Calculated properties

orthorhombic MgNaSb (#62) was studied in r2SCAN+rVV10, where its density equals 3.60 g/cm³, its energy above competing phases equals -122 meV/atom and its cohesive energy equals 2.56 eV/atom.
tetragonal Sr6Si2NH (#87) (start: r²SCAN) was studied in G0W0 from r2SCAN, where its least direct gap by G0W0 from r2SCAN equals 1.18 eV and its excess of the least direct gap over the band gap by G0W0 from r2SCAN equals 0.00 eV.
Within r2SCAN, orthorhombic VTiB2 (#38) is found to have a net moment of 0.00 μB per atom.
Within r2SCAN+D4, monoclinic HgBi2O4 (#12) is found to have a net moment of 0.00 μB per atom.
Cu6P2S (I4/mmm) was studied in r2SCAN, where its energy of formation equals -0.13 eV per atom.
MnCoP (F-43m) (double counting: fixed, kelvin: 600) was studied in PBEsol+DMFT at 600 K with a fixed double counting, where its magnetic ions' share of the states at the poorer edge of the gap by DMFT, taken as 0 if there is no gap or a wide band sets it equals 0.0 %.
Within VASP (PBEsol with hybrid band edges), WS2:Nb (N_Nb = 10^20.7 cm⁻³, T_growth = 1050 °C, anion share = 0.8) is found to have a log10 of the holes per cm³ of 20.70 and a supersaturation of 0.167 eV.
tetragonal NiGdP (#109) was studied in r2SCAN, where its energy of formation equals -1.28 eV per atom.
Within PBE, trigonal NbVCO (#156) is found to have an energy of formation of -1.13 eV per atom.
LiNbO3-type SnMgO3 was studied in HSE06, where its theoretical least direct gap equals 4.36 eV and its density equals 5.73 g/cm³.
Experiment gives CaS (Fm-3m) a density of 2.602 g/cm³ (rock salt, 298 K, X-ray density). Within r2SCAN, rock-salt CaS (Fm-3m) is found to have a density of 2.59 g/cm³ and an energy above competing phases of -400 meV/atom.
Within r2SCAN, cubic Ca3GeAs (#221) is found to have a density of states within about 0.2 eV of the Fermi level of 0.889 states/eV per atom, a shear modulus (Hill average) of 21.31 GPa, a Young's modulus (Hill average) of 53.23 GPa, an elastic constant C11 of 85.54 GPa, an elastic constant C12 of 10.23 GPa and an elastic constant C44 of 14.28 GPa.
cubic CdLa3O (#221) was studied in PBEsol, where its mean linear thermal expansion at 300 K in the full quasi-harmonic approximation by PBEsol equals 11.2 10⁻⁶/K, its share of the positive part of the expansion at 300 K that modes with a negative Grüneisen parameter cancel, by PBEsol equals 0.0 % and its absolute value of the change of pressure for each kelvin at fixed volume and 300 K by PBEsol equals 2.16 MPa/K.
Within HSE06, α-PtO2 (P-3m1) is found to have a theoretical least direct gap of 3.60 eV.
The neutral Ag vacancy in rhombohedral Cu3AgO2 (#166) (24-atom supercell, elemental reference states) was studied in revPBE+D3(BJ) (remark: doubtful: it includes the strain energy of another functional's geometry), where its defect formation energy equals 0.71 eV.
1:2 ordered perovskite Ta2ZnBa3O9 was studied in r2SCAN, where its net moment equals 0.00 μB per atom.
Ta2AsP (P-6m2) was studied in PBEsol, where its density of states within about 0.2 eV of the Fermi level equals 0.147 states/eV per atom, its shear modulus (Hill average) equals 125.5 GPa, its Young's modulus (Hill average) equals 311.8 GPa, its elastic constant C11 equals 288.2 GPa, its elastic constant C12 equals 115.1 GPa and its elastic constant C13 equals 160.1 GPa.
hexagonal Al3Ir (#194) was studied in PBEsol, where its density of states within about 0.2 eV of the Fermi level equals 0.239 states/eV per atom.
monoclinic Be2Co2Sm (#12) was studied in r2SCAN, where its volume equals 13.8 Å³ per atom.
Experimentally, Fe3C (Pnma) has a density of 7694 kg/m³ (298 K). Within r2SCAN, Fe3C (P6322) is found to have a density of 7.33 g/cm³, an energy above competing phases of 149 meV/atom, a cohesive energy of 5.25 eV/atom and a states at Fermi level of 0.57 per eV per atom.
a cubic ZnRh(210) slab (#221) was studied in r2SCAN, where its surface energy equals 2.10 J/m².
Within vdW-DF-cx, a 2D sheet of hexagonal BP (#194) (3 monolayers) is found to have a cleavage energy of 0.48 J/m².
As measured, SnLi8O6 (R-3) has a volume of 8.77 Å³/atom (diffraction). rhombohedral SnLi8O6 (#148) was studied in r2SCAN, where its volume equals 8.7 Å³ per atom.
Within r2SCAN, hcp Li (P63/mmc) is found to have a resistivity times mean free path, ρλ (along c) of 9.567 10⁻¹⁶ Ω m².
cubic Al4OsCo3 (#229) was studied in LDA, where its bulk modulus equals 221 GPa.
Within MACE-MPA-0 (machine-learned potential), TiIrAl (I4mm) is found to have a shear modulus (Hill average) of 73.34 GPa, a Young's modulus (Hill average) of 192.3 GPa, an elastic constant C11 of 268.3 GPa, an elastic constant C12 of 136.7 GPa, an elastic constant C13 of 119.1 GPa and an elastic constant C33 of 244.2 GPa.
Within PBEsol on HSE06 bands + spin-orbit coupling, hexagonal ordered Mg0.5Zn0.5O (#187) is found to have an electron mobility at 300 K (mean over directions) of 218.5 cm²/(V s), an electron mobility at 300 K (in the basal plane) of 229.3 cm²/(V s), an electron mobility at 300 K (along c) of 196.9 cm²/(V s), an electron mobility at 300 K (along the stress) of 229.3 cm²/(V s) and an electron mobility at 300 K (across the stress, on average) of 213.1 cm²/(V s).
When MgB2SnO6 (R-3) is measured, the volume is 9.55 Å³/atom (diffraction). MgB2SnO6 (R-3) was studied in PBEsol, where its volume equals 9.6 Å³ per atom.
Within r2SCAN, trigonal PdTeSe (#156) is found to have an energy of formation of -0.32 eV per atom.
In experiments on CdS (F-43m), the volume is 24.81 Å³/atom (diffraction). cubic CdS (#223) was studied in PBE, where its volume equals 32.2 Å³ per atom.
Measurements on Co2S3 (phase not stated) find a formation enthalpy of -51 kcal/mol (298 K). Within r2SCAN+rVV10, rhombohedral Co2S3 (#167) is found to have an energy of formation of -0.53 eV per atom.
tetragonal MgNaAs (#129) was studied in PBEsol (remark: without LO-TO splitting), where its top optical phonon equals 310 cm⁻¹.